Computed values

Within self-consistent phonons (a learned potential corrected by PBEsol, on DFT's structure as the potential relaxed it when warm), AgGe2SbTe4 (R3m, rhombohedral) (temperature: 300) is found to have a vibrational Helmholtz free energy F_vib at room temperature from SCPH calculations with a PBEsol-corrected interatomic potential of -69.1 meV atom⁻¹, a phonon entropy Sph (300 K, SCPH, PBEsol-corrected machine-learning force field) of 380.8 J/(mol K) and a temperature above which SCPH gives no imaginary phonon modes (PBEsol-corrected potential) of 0.0 K.
Within PET-OMAD-S (machine-learned potential), In2ScN3 (P-3m1, trigonal) is found to have a S_298.15 of 130.68 J/(mol K).
OsAl (Pm-3m) was studied in PET-OMAD-S (machine-learned potential), where its orientation-averaged linear thermal expansion coefficient αL(300 K) equals 7.355 10⁻⁶/K, its Gruneisen gamma at room temperature equals 1.901, its constant-pressure heat capacity at room temperature equals 44.90 J/(mol K) and its S_298.15 equals 55.00 J/(mol K).
dolomite CaMgC2O6 (R-3, rhombohedral) was studied in GGA-PBEsol, where its lowest zone-center optical phonon frequency (negative if imaginary) equals 150.8 cm^-1, its orientation-averaged linear thermal expansion coefficient αL(300 K) equals 8.977 10⁻⁶/K, its Gruneisen gamma at room temperature equals 1.011, its constant-pressure heat capacity at room temperature equals 157.5 J/(mol K) and its S_298.15 equals 157.3 J/(mol K). Measurements on it find a linear thermal expansion coefficient of 10.3 10⁻⁶/K (dolomite, 293 to 473 K), a Grüneisen parameter of 1.087 (single crystal, 298 K, thermodynamic, with Hill average bulk modulus), a heat capacity of 157.5 J/(mol K) (298.15 K, evaluated compilation) and a standard entropy of 155.2 J/(mol K) (298.15 K, evaluated compilation).
chalcopyrite cadmium tin diarsenide (CdSnAs2) was studied in GGA-PBEsol (remark: doubtful: differences from other cells or methods may come from unequal k-meshes, smearings or other settings), where its orientation-averaged linear thermal expansion coefficient αL(300 K) equals 4.552 10⁻⁶/K, its Gruneisen gamma at room temperature equals 0.529, its constant-pressure heat capacity at room temperature equals 95.52 J/(mol K) and its S_298.15 equals 161.00 J/(mol K). Measurements on it find a linear thermal expansion coefficient of 4.7 10⁻⁶/K (300 K), a heat capacity of 97.6 J/(mol K) and a standard entropy of 173.3 J/(mol K).
Within PET-OMAD-S (machine-learned potential), B1 rubidium fluoride (RbF) is found to have an orientation-averaged linear thermal expansion coefficient αL(300 K) of 37.09 10⁻⁶/K, a Gruneisen gamma at room temperature of 1.765, a constant-pressure heat capacity at room temperature of 50.90 J/(mol K) and a S_298.15 of 81.06 J/(mol K). In experiments on it, the linear thermal expansion coefficient is 34 10⁻⁶/K (NaCl structure, 298 K, dilatometer), the Grüneisen parameter is 1.43, the heat capacity is 50.5 J/(mol K) (B1, 298.15 K) and the standard entropy is 73.7 J/(mol K) (298 K).
Within a learned potential, quasi-harmonic to first order, at constant pressure, on a structure that the potential relaxed and DFT didn't, CaAg4Zn8 (I4/mmm, tetragonal) is found to have a constant-pressure heat capacity at room temperature from a machine-learning potential of 328 J/(mol K).
Within PET-OMAD-S (machine-learned potential), zinc blende boron monophosphide (BP) (F-43m, cubic) is found to have an orientation-averaged linear thermal expansion coefficient αL(300 K) of 2.863 10⁻⁶/K, a Gruneisen gamma at room temperature of 0.631, a constant-pressure heat capacity at room temperature of 30.26 J/(mol K) and a S_298.15 of 21.36 J/(mol K). Experimentally, it has a linear thermal expansion coefficient of 3.65 10⁻⁶/K (zincblende), a heat capacity of 29.6 J/(mol K) (300 K) and a standard entropy of 6.4 cal/(mol K) (cubic, 298 K).
Within GGA-PBEsol, AlB2-type tantalum diboride (TaB2) (at 3 GPa) is found to have a lowest zone-center optical phonon frequency (negative if imaginary) of 420.4 cm^-1, an orientation-averaged linear thermal expansion coefficient αL(300 K) of 5.829 10⁻⁶/K, a CTE perpendicular to c at room temperature of 3.077 10⁻⁶/K, an αc at room temperature of 11.33 10⁻⁶/K, a Gruneisen gamma at room temperature of 1.896 and a constant-pressure heat capacity at room temperature of 49.98 J/(mol K). As measured, TaB2 (P6/mmm) at ambient pressure has a linear thermal expansion coefficient of 8.5 10⁻⁶/K (mean coefficient, dilatometry), a linear thermal expansion coefficient of 5.85 10⁻⁶/K (polycrystal, in the basal plane, 298 to 1023 K, high-temperature X-ray diffraction), a linear thermal expansion coefficient of 7.14 10⁻⁶/K (polycrystal, along c, 298 to 1023 K, high-temperature X-ray diffraction) and a heat capacity of 11.5 cal/(mol K).
LuTi2Se4 (C2/m, monoclinic) (double counting: fixed, kelvin: 600) was studied in PBEsol+DMFT at 600 K with a fixed double counting, where its magnetic-ion contribution to the states at the poorer edge of the DMFT gap (0 if there is no gap or a wide band sets it) equals 0.0 % and its electronic heat capacity coefficient by DMFT equals 34.3 mJ/(mol K²).
NbRuSb half-Heusler was studied in GGA-PBEsol, where its orientation-averaged linear thermal expansion coefficient αL(300 K) equals 5.875 10⁻⁶/K, its Gruneisen gamma at room temperature equals 1.624, its constant-pressure heat capacity at room temperature equals 70.41 J/(mol K) and its S_298.15 equals 91.05 J/(mol K).
uranyl sulphate (UO2(SO4)) (P42/m, tetragonal) (temperature: 300) was studied in self-consistent phonons (a learned potential corrected by r²SCAN, on DFT's structure as the potential relaxed it when warm), where its vibrational contribution to the free energy at room temperature by SCPH with an interatomic potential corrected to the r2SCAN level equals 52.0 meV atom⁻¹, its vibrational entropy at room temperature from SCPH with an r2SCAN-corrected machine-learning potential equals 164.8 J/(mol K) and its anharmonicity measure σ^A at room temperature without zero-point motion (SCPH, r2SCAN-corrected potential) equals 0.26. In the lab, UO2(SO4) (phase not stated) shows a standard entropy of 155 J/(mol K) (298 K).